Simulation summary

As measured, BaMnO3 (P63/mmc) has an ordered moment of 1.31 μB (for Mn, 1.7 K, neutron powder diffraction).
Task: estimate the AM05 result for BaMnO3 in P6_3mc.
Answer: spin moment per Mn atom 2.10 Bohr magnetons